Simulation summary

Q: What does HISS give for SnGeSi6 (Cm)?
A: The calculated energy gap is 1.01 eV.

Task: estimate the DFT-r2SCAN result for Y2Cu5Bi (Pmm2).
Answer: calculated energy gap 0.00 eV

Q: What does r2SCAN+D3(BJ) give for C10H10AuN2Se8 (P-1) (at the lattice parameters of C10H10AuN2S8)?
A: The calculated energy gap is 0.00 eV.

Task: estimate the DFT-r2SCAN result for perovskite PbRuO3 (Pnma).
Answer: calculated energy gap 0.00 eV

Task: estimate the AM05 result for Mg2Ge2PBi3 (C2) (applied [001]–[010] shear of +6.75%).
Answer: calculated energy gap 0.00 eV

Q: What does DFT-HSE06 give for CsBaFe3F12 (C2/c)?
A: The calculated energy gap is 4.73 eV.

Task: estimate the DFT-r2SCAN result for HgTe (P4_2/mnm).
Answer: calculated energy gap 0.00 eV
As measured, HgTe (F-43m) has a band gap of 0.0 eV (300 K).

Q: What does DFT-r2SCAN give for CuPbBi (F-43m) (at 3 GPa)?
A: The calculated energy gap is 0.00 eV.

Q: What does DFT-HSE06 give for Bi2PdO4 (P4/ncc)?
A: The calculated energy gap is 1.46 eV.

Task: estimate the DFT-HSE06 result for RbK2Mg3H9 (R-3m).
Answer: calculated energy gap 3.88 eV

Q: What does DFT-HSE06 give for the (010) GdRu2B2 surface (Fddd) (film 6.7 angstroms in thickness)?
A: The calculated energy gap is 0.00 eV.

Task: estimate the DFT-r2SCAN result for MoSb2 (C2/m).
Answer: calculated energy gap 0.00 eV

Task: estimate the DFT-r2SCAN result for VFeAl (Imma).
Answer: calculated energy gap 0.00 eV

Task: estimate the HISS result for V3S5Se (P3m1).
Answer: calculated energy gap 0.00 eV

Q: What does DFT-r2SCAN give for RbTl2Rh3F12 (R-3m)?
A: The calculated energy gap is 1.44 eV.

Task: estimate the HSE06+D3(BJ) result for TiSe2 (P6_3/mmc).
Answer: calculated energy gap 0.00 eV
When TiSe2 (1T, normal state (1x1x1), P-3m1) is measured, the band gap is 0.07 eV (300 K, earlier equilibrium experiments).

Q: What does evGW@r2SCAN give for Cd3ZnTe4 (P-43m)?
A: The calculated energy gap is 2.01 eV.

Q: What does SOGGA give for Ga5Al3P8 (Amm2) (-3% uniaxial strain along [001], other dimensions held)?
A: The calculated energy gap is 1.10 eV.

Task: estimate the HISS result for YTlSe2 (R-3m).
Answer: calculated energy gap 1.93 eV

Task: estimate the DFT-HSE06 result for BaSrMgSi2O7 (P2_1).
Answer: calculated energy gap 6.30 eV

Q: What does DFT-HSE06 give for C13H14ClNO2S2 (P2_1)?
A: The calculated energy gap is 3.58 eV.

Q: What does DFT-PBEsol give for K2LaSbTe3S (Pm)?
A: The calculated energy gap is 1.44 eV.

Task: estimate the DFT-HSE06 result for LiAgMgGeTe4 (I-4).
Answer: calculated energy gap 1.57 eV

Q: What does HSE06+D3(BJ) give for OBr2 (I4_1/amd) (at 0.5 GPa)?
A: The calculated energy gap is 1.53 eV.

Q: What does DFT-HSE06 give for Ti2VSi3 (Amm2) (+1.6% biaxial strain in the (100) plane)?
A: The calculated energy gap is 0.00 eV.

Task: estimate the DFT-HSE06 result for CdInO(AsO4) (C2/c).
Answer: calculated energy gap 3.17 eV

Task: estimate the DFT-HSE06 result for Ag2CuVTe4 (P-42m).
Answer: calculated energy gap 1.09 eV

Task: estimate the DFT-HSE06 result for Na2Pd3Pb2 (R-3m).
Answer: calculated energy gap 0.00 eV

Task: estimate the DFT-HSE06 result for Rb6(AsF6)F6 (R-3).
Answer: calculated energy gap 0.00 eV

Task: estimate the DFT-HSE06 result for Zn2V3O8 (C2/m).
Answer: calculated energy gap 2.57 eV

Q: What does HSE06+D3(BJ) give for C14H16Sb2S6 (P-1) (at 4 GPa)?
A: The calculated energy gap is 0.97 eV.

Q: What does DFT-HSE06 give for C9H13ClN2O5 (P-1)?
A: The calculated energy gap is 4.05 eV.